r2SCAN meta-GGA gives Sc3ZnGa3Ge2 (P-62m) a states at the Fermi level of 0.40 per eV per atom.

r2SCAN + spin-orbit coupling predicts that TaFeP (Pnma) (remark: The undoped crystal's own electrons and holes change the coefficient by 10 μV/K or more up to 10²¹ per cm³ at 300 K, up to 10²¹ at 600 K and up to 10²¹ at 900 K, and the second set's often at heavier doping and lower temperature too. Those values, of which some even have their sign reversed, hang on the overlap, and on giving electrons and holes the same relaxation time. r2SCAN can close a real gap. HSE06 gives these bands no gap) has a undoped Seebeck coefficient with scattering by density of states (300 K) of -3 μV/K, a undoped Seebeck coefficient with scattering by density of states (600 K) of -6 μV/K and a undoped Seebeck coefficient with scattering by density of states (900 K) of -6 μV/K.

r2SCAN with HSE06 band edges gives a native O interstitial in bismuth orthophosphate (P21/m) (growth conditions most conducive to defect formation) (remark: further charges may be stable) a formation energy with Fermi level in mid gap of 2.53 eV.

optB88-vdW predicts that Ta2Se (P4/nmm) (uniaxially strained by +0.8% along [100]) has a volume of 19.5 Å³ per atom. Experimentally, unstrained Ta2Se (P4/nmm) has a volume of 18.67 Å³/atom (diffraction).